Simulation summary

Crystal; Symmetry; Case; Method; Volume [Å^3/atom]; measured
monoclinic Cs1 Ga3 S5; P21/c, monoclinic; -; r²SCAN+rVV10; 26.0; -
orthorhombic Al2 Ti1; Pmmn, orthorhombic; -; HISS; 16.3; Al2 Ti1 (Cmmm): volume 16.09 Å³/atom (diffraction)
triclinic Hg1 O32 Ti15; P-1, triclinic; -; r²SCANh; 10.6; -
rhombohedral Cd1 Pb2 Se4 Sn1; R-3m, rhombohedral; -; PET-OMat-S (machine-learned potential); 27.8; -
AuCu; Pm-3m; -1.2% biaxial strain in the (001) plane; CHGNet 0.3.0 (machine-learned potential); 14.9; unstrained AuCu (P4/mmm): volume 14.39 Å³/atom (diffraction)
Cu2InAlSe4; I-4; -0.75% biaxial strain in the (001) plane; SevenNet-l3i5+D3(BJ) (machine-learned potential); 22.7; -
Cu2CoSnS4; I-42m; -; LDA; 17.9; volume 19.63 Å³/atom (diffraction)
Cs4Fe2S5; P-1; -; r²SCAN+rVV10; 31.3; -
dehydrated K-natrolite (K2Al2Si3O10); -; -; r2SCAN; 14.7; -
monoclinic C12H13NO2; P21, monoclinic; -; r²SCAN+rVV10; 8.9; -
orthorhombic ordered Hg0.5Zn0.5S0.5Te0.5; I212121, orthorhombic; +0.75% [001] uniaxial strain; Stillinger-Weber (force field); 26.5; -
rhombohedral Si4 Zr5; R-3m, rhombohedral; (0001) plane strained biaxially by +2.25%; PET-OMAD-S (machine-learned potential); 19.8; -
PtPd2Cu9; I4/mmm; I4/mmm order with 56% unlike pairs; r2SCAN; 12.5; -
tetragonal Au2 Ba1 Se4 Sn1; P422, tetragonal; -; r2SCAN; 28.9; -
tetragonal Sb2 Sn1 Zr2; P4/mbm, tetragonal; -; r2SCAN; 24.1; -
orthorhombic B2 Ir3; Imma, orthorhombic; -; MACE-MPA-0 (machine-learned potential); 11.8; -